Formula; Space group; Case; Theory; Remark; Result; experiment
LaZrNi8B2; P6/mmm; neutral Zr-on-Ni antisite (Zr_Ni) (6-fold site), supercell of 36 atoms; vdW-DF; -; average DOS within approximately ±0.4 eV of the Fermi level 0.583 states/eV per atom; -
NbPtSi; Pnma; -; HSE12; -; average DOS within approximately ±0.4 eV of the Fermi level 0.366 states/eV per atom; -
D03 triiron silicide; -; Ta incorporated on the Fe sublattice (Ta_Fe) (next to 4 Fe and 4 Si), 1/24 substitution; BEEF-vdW; -; "average DOS within approximately ±0.4 eV of the Fermi level 0.816 states/eV per atom; spin polarization near the Fermi level -8.86 %; total spin magnetic moment of the cell 40.36 μB; highest spin magnetic moment among all atomic sites 2.541 μB"; -
Ca3Fe2O5Br2; I4/mmm; -1.5% biaxial strain in the (001) plane; r2SCAN+D3(BJ); -; "average DOS within approximately ±0.4 eV of the Fermi level 0.199 states/eV per atom; spin polarization near the Fermi level -47.80 %; E_strained − E_unstrained 2.569 meV atom⁻¹; average in-plane stress (tensile positive) -2.241 GPa"; -
WC-type hafnium monosulfide; -; Se incorporated on the S sublattice (Se_S), 1/18 substitution; hybrid DFT (HSE06); -; average DOS within approximately ±0.4 eV of the Fermi level 0.064 states/eV per atom; -
V7Rh; Im-3m; Cu substituting for Rh, 1 in 4; hybrid DFT (HSE06); -; average DOS within approximately ±0.4 eV of the Fermi level 0.964 states/eV per atom; -
Sr3Li2Zn2As4; P-3m1; -; DFT (LDA); -; average DOS within approximately ±0.4 eV of the Fermi level 0.048 states/eV per atom; -
VSi2C3; Cmc21; -; DFT (r2SCAN); -; "average DOS within approximately ±0.4 eV of the Fermi level 0.292 states/eV per atom; spin polarization near the Fermi level 90.05 %; highest spin magnetic moment among all atomic sites 1.030 μB"; -
TaPt9Ga2; P4/mmm; -; DFT (r2SCAN); -; average DOS within approximately ±0.4 eV of the Fermi level 0.400 states/eV per atom; -
La4Sn3; I-43d; Ca incorporated on the La sublattice (Ca_La), x_Ca = 6.25%; DFT (PBEsol); doubtful; average DOS within approximately ±0.4 eV of the Fermi level 0.727 states/eV per atom; -
Mg3Y3RhCuZn; P-6; -; GAM; -; average DOS within approximately ±0.4 eV of the Fermi level 0.741 states/eV per atom; -
CaPt7Sb2P2; I4/mmm; -; HSE03; doubtful: the average over energy may be far from the value at the Fermi level itself, and can even change the other way; average DOS within approximately ±0.4 eV of the Fermi level 0.315 states/eV per atom; -
Ag7Au2Sn3; P3m1; with the lattice vectors of Ag7Cu2Sn3; DFT (PBEsol); -; average DOS within approximately ±0.4 eV of the Fermi level 0.313 states/eV per atom; -
Rh7Ga; Fm-3m; Cd incorporated on the Ga sublattice (Cd_Ga), 1/4 substitution; DFT (PBEsol); -; average DOS within approximately ±0.4 eV of the Fermi level 1.053 states/eV per atom; -
Fe3Ge; Fm-3m; -; r2SCAN-L; -; "average DOS within approximately ±0.4 eV of the Fermi level 0.854 states/eV per atom; spin polarization near the Fermi level -36.75 %; highest spin magnetic moment among all atomic sites 2.534 μB"; Fe3Ge (Pm-3m): ordered moment 2.2 μB (for Fe, magnetization and Mossbauer spectroscopy)
La2Ir4Si4ON; P4/mmm; -; DFT (r2SCAN); -; average DOS within approximately ±0.4 eV of the Fermi level 0.322 states/eV per atom; -